Within PET-OMat-S (machine-learned potential), Mg3ScRu2Ir2Zn4 (space group Cm) is found to have a G_VRH of 45.87 GPa, an aggregate Young's modulus Y (VRH) of 122.0 GPa, a maximum zone-centre vibrational frequency of the computational cell of 323.0 cm-1, a formation energy referenced to the Amm2 phases of Mg2RuIrZn2 and Sc2RuIrZn2 of -18.43 meV/atom, a VRH Poisson's ratio of 0.330 and a longitudinal wave speed c_L in a polycrystal of 4.552 km/s. Within PET-OMat-S (machine-learned potential), CrIrZn4 (space group C2/m) (remark: not the ground state) is found to have a G_VRH of 65.96 GPa, an aggregate Young's modulus Y (VRH) of 176.3 GPa, a maximum zone-centre vibrational frequency of the computational cell of 243.9 cm-1, a VRH Poisson's ratio of 0.337, a longitudinal wave speed c_L in a polycrystal of 5.194 km/s and a transverse acoustic velocity v_T in polycrystalline form of 2.578 km/s. Within MACE-MPA-0 (machine-learned potential), MgNi6AsP3 (space group Amm2) is found to have a G_VRH of 44.05 GPa, an aggregate Young's modulus Y (VRH) of 119.9 GPa, a maximum zone-centre vibrational frequency of the computational cell of 355.2 cm-1, a formation energy referenced to the P-6m2 phases of MgNi6As4 and MgNi6P4 of -7.628 meV/atom, a VRH Poisson's ratio of 0.361 and a longitudinal wave speed c_L in a polycrystal of 5.498 km/s. BeTe (space group F-43m) was studied in MACE-MPA-0 (machine-learned potential), where its G_VRH equals 37.83 GPa, its aggregate Young's modulus Y (VRH) equals 95.21 GPa, its C11 equals 97.60 GPa, its C12 equals 49.72 GPa, its C44 equals 51.41 GPa and its VRH Poisson's ratio equals 0.258. Experiment gives BeTe (F-43m) a C11 of 89 GPa (film, Raman frequencies of folded acoustic phonons). Within PET-OMAD-S (machine-learned potential), Ti2PtPd3 (space group Pmm2) is found to have a G_VRH of 62.77 GPa, an aggregate Young's modulus Y (VRH) of 169.5 GPa, a VRH Poisson's ratio of 0.350, a longitudinal wave speed c_L in a polycrystal of 4.880 km/s, a transverse acoustic velocity v_T in polycrystalline form of 2.344 km/s and a Debye temperature (elastic) of 319.7 K. Sr2AsCl (space group R-3m) was studied in PET-OMat-S (machine-learned potential), where its G_VRH equals 17.26 GPa, its aggregate Young's modulus Y (VRH) equals 42.66 GPa, its C11 equals 58.72 GPa, its C12 equals 18.64 GPa, its C13 equals 13.09 GPa and its C33 equals 40.56 GPa. Within SevenNet-l3i5 (machine-learned potential), Sc3AgRh2Ge3 (space group Amm2) is found to have a G_VRH of 39.17 GPa, an aggregate Young's modulus Y (VRH) of 106.3 GPa, a maximum zone-centre vibrational frequency of the computational cell of 246.5 cm-1, a VRH Poisson's ratio of 0.357, a longitudinal wave speed c_L in a polycrystal of 4.999 km/s and a transverse acoustic velocity v_T in polycrystalline form of 2.354 km/s. Within PET-OMat-S (machine-learned potential), LuFeSi (space group Cmcm) is found to have a G_VRH of 60.04 GPa, an aggregate Young's modulus Y (VRH) of 153.6 GPa, an energy relative to the Pnma phase of 42.51 meV/atom, a VRH Poisson's ratio of 0.279, a longitudinal wave speed c_L in a polycrystal of 4.711 km/s and a transverse acoustic velocity v_T in polycrystalline form of 2.609 km/s. Ba4Ca3ScSb4 (space group I-42m) was studied in GGA-PBEsol, where its G_VRH equals 8.24 GPa, its aggregate Young's modulus Y (VRH) equals 22.73 GPa, its maximum zone-centre vibrational frequency of the computational cell equals 209.5 cm-1, its formation energy referenced to the P4/nmm phases of BaCaSb and BaScSb equals 26.30 meV/atom and its VRH Poisson's ratio equals 0.379. ScTiAg4 (space group P4/mmm) was studied in PET-OMat-S (machine-learned potential), where its G_VRH equals 32.61 GPa, its aggregate Young's modulus Y (VRH) equals 88.06 GPa, its C11 equals 112.9 GPa, its C12 equals 103.3 GPa, its C13 equals 71.74 GPa and its C33 equals 165.4 GPa. Within N12, GaAl3P2Bi2 (space group R3m) is found to have a G_VRH of 29.07 GPa, an aggregate Young's modulus Y (VRH) of 74.42 GPa, a C11 of 96.34 GPa, a C12 of 39.26 GPa, a C13 of 30.45 GPa and a C33 of 115.1 GPa. TiPt2Al (space group P4/mmm) (at the lattice parameters of TiCu2Al) was studied in MACE-MPA-0 (machine-learned potential), where its G_VRH equals 115.9 GPa, its aggregate Young's modulus Y (VRH) equals 312.7 GPa, its C11 equals 458.1 GPa, its C12 equals 262.2 GPa, its C13 equals 292.9 GPa and its C33 equals 497.9 GPa. Mg3Se2Te (space group Imm2) was studied in PET-MAD-S 1.6 (machine-learned potential), where its G_VRH equals 15.96 GPa, its aggregate Young's modulus Y (VRH) equals 42.64 GPa, its VRH Poisson's ratio equals 0.336, its longitudinal wave speed c_L in a polycrystal equals 4.319 km/s, its transverse acoustic velocity v_T in polycrystalline form equals 2.147 km/s and its Debye temperature (elastic) equals 234.4 K. MgCdVO4 (space group Cm) was studied in GGA-PBEsol, where its G_VRH equals 41.32 GPa, its aggregate Young's modulus Y (VRH) equals 111.8 GPa, its maximum zone-centre vibrational frequency of the computational cell equals 717.3 cm-1, its highest spin magnetic moment among all atomic sites equals 0.809 Bohr magnetons, its VRH Poisson's ratio equals 0.352 and its longitudinal wave speed c_L in a polycrystal equals 6.074 km/s. Ta2Nb2As7P (space group P1) was studied in GGA-PBEsol, where its G_VRH equals 103.4 GPa, its aggregate Young's modulus Y (VRH) equals 251.0 GPa, its maximum zone-centre vibrational frequency of the computational cell equals 348.6 cm-1, its formation energy referenced to the Cm phases of TaNbAs4 and TaNbP4 equals 6.947 meV/atom, its VRH Poisson's ratio equals 0.214 and its longitudinal wave speed c_L in a polycrystal equals 5.688 km/s. Within PET-OMat-S+D3(BJ) (machine-learned potential), BiSb3Se4Te2 (space group Pm) is found to have a G_VRH of 19.21 GPa, an aggregate Young's modulus Y (VRH) of 48.89 GPa and a VRH Poisson's ratio of 0.272. CsKSb2SSe3 (space group P1) was studied in GGA-PBEsol, where its G_VRH equals 5.72 GPa, its aggregate Young's modulus Y (VRH) equals 14.70 GPa, its maximum zone-centre vibrational frequency of the computational cell equals 317.6 cm-1, its formation energy referenced to the P1 phases of K2Sb2SSe3 and Cs2Sb2SSe3 equals 18.54 meV/atom, its VRH Poisson's ratio equals 0.286 and its longitudinal wave speed c_L in a polycrystal equals 2.181 km/s. Within PET-MAD-S 1.6 (machine-learned potential), Cd2Hg2Se3Te (space group P3m1) is found to have a G_VRH of 12.38 GPa, an aggregate Young's modulus Y (VRH) of 33.97 GPa, a C11 of 62.61 GPa, a C12 of 37.33 GPa, a C13 of 30.24 GPa and a C33 of 76.19 GPa. Within PET-OMat-S (machine-learned potential), LaLuZrGa2 (space group I-4m2) is found to have a G_VRH of 27.34 GPa, an aggregate Young's modulus Y (VRH) of 71.01 GPa, a C11 of 76.09 GPa, a C12 of 41.92 GPa, a C13 of 47.15 GPa and a C33 of 117.2 GPa. BaIn2PbO6 (space group R-3) was studied in GGA-PBEsol, where its G_VRH equals 38.26 GPa, its aggregate Young's modulus Y (VRH) equals 99.61 GPa, its C11 equals 185.8 GPa, its C12 equals 72.97 GPa and its C13 equals 37.56 GPa. FePt2Cd (space group P4/mmm) was studied in PET-OMat-S (machine-learned potential), where its G_VRH equals 55.81 GPa, its aggregate Young's modulus Y (VRH) equals 149.4 GPa, its C11 equals 227.6 GPa, its C12 equals 89.16 GPa, its C13 equals 134.2 GPa and its C33 equals 224.3 GPa. Ga2B4As3Sb3 (space group P3m1) was studied in GGA-PBEsol, where its G_VRH equals 67.30 GPa, its aggregate Young's modulus Y (VRH) equals 162.7 GPa, its C11 equals 189.1 GPa, its C12 equals 45.51 GPa and its C13 equals 37.79 GPa. Within PET-MAD-S 1.6 (machine-learned potential), MgCdF4 (space group I41md) is found to have a G_VRH of 27.86 GPa, an aggregate Young's modulus Y (VRH) of 75.85 GPa, a maximum zone-centre vibrational frequency of the computational cell of 522.2 cm-1, a formation energy referenced to the P42/mnm phases of MgF2 and CdF2 of 22.41 meV/atom, a VRH Poisson's ratio of 0.361 and a longitudinal wave speed c_L in a polycrystal of 5.322 km/s. PdSi2P3 (space group Imm2) was studied in MACE-MPA-0 (machine-learned potential), where its G_VRH equals 29.51 GPa, its aggregate Young's modulus Y (VRH) equals 81.31 GPa, its VRH Poisson's ratio equals 0.378, its longitudinal wave speed c_L in a polycrystal equals 6.235 km/s, its transverse acoustic velocity v_T in polycrystalline form equals 2.764 km/s and its Debye temperature (elastic) equals 352.4 K. Pd5Ag2Sb (space group I4/mmm) was studied in PET-MAD-S 1.6 (machine-learned potential), where its G_VRH equals 46.59 GPa, its aggregate Young's modulus Y (VRH) equals 124.8 GPa, its C11 equals 182.9 GPa, its C12 equals 88.44 GPa, its C13 equals 115.7 GPa and its C33 equals 163.6 GPa. CuSn2 (space group Fm-3m) was studied in PET-MAD-S 1.6 (machine-learned potential), where its G_VRH equals 7.02 GPa, its aggregate Young's modulus Y (VRH) equals 20.38 GPa, its C11 equals 111.0 GPa, its C12 equals 49.41 GPa, its C44 equals 0.77 GPa and its VRH Poisson's ratio equals 0.451. Within PET-MAD-S 1.6 (machine-learned potential), Pt2PdGe4 (space group R-3m) is found to have a G_VRH of 32.97 GPa, an aggregate Young's modulus Y (VRH) of 90.66 GPa, a C11 of 153.0 GPa, a C12 of 111.8 GPa, a C13 of 84.93 GPa and a C33 of 223.8 GPa. SbAsBi6 (space group R3m) was studied in BLYP+D3(BJ)+SOC, where its G_VRH equals 15.53 GPa, its aggregate Young's modulus Y (VRH) equals 40.68 GPa, its VRH Poisson's ratio equals 0.310, its longitudinal wave speed c_L in a polycrystal equals 2.514 km/s, its transverse acoustic velocity v_T in polycrystalline form equals 1.320 km/s and its Debye temperature (elastic) equals 135.9 K. Within PET-MAD-S 1.6 (machine-learned potential), InMgF3 (space group Pm-3m) is found to have a G_VRH of 36.98 GPa, an aggregate Young's modulus Y (VRH) of 94.63 GPa, a C11 of 117.3 GPa, a C12 of 48.59 GPa, a C44 of 38.82 GPa and a VRH Poisson's ratio of 0.280. Within PET-OMat-S (machine-learned potential), LuMnRh2 (space group Pmmm) is found to have a G_VRH of 62.28 GPa, an aggregate Young's modulus Y (VRH) of 161.7 GPa, a maximum zone-centre vibrational frequency of the computational cell of 195.7 cm-1, a VRH Poisson's ratio of 0.298, a longitudinal wave speed c_L in a polycrystal of 4.415 km/s and a transverse acoustic velocity v_T in polycrystalline form of 2.370 km/s. Mg6TiO8 (space group Fm-3m) was studied in SevenNet-0 (machine-learned potential), where its G_VRH equals 73.37 GPa, its aggregate Young's modulus Y (VRH) equals 184.8 GPa, its C11 equals 201.7 GPa, its C12 equals 91.30 GPa, its C44 equals 88.75 GPa and its VRH Poisson's ratio equals 0.260. NaPrRuH6 (space group F-43m) was studied in SevenNet-0 (machine-learned potential), where its G_VRH equals 21.95 GPa, its aggregate Young's modulus Y (VRH) equals 58.10 GPa, its C11 equals 81.48 GPa, its C12 equals 41.52 GPa, its C44 equals 23.37 GPa and its VRH Poisson's ratio equals 0.323.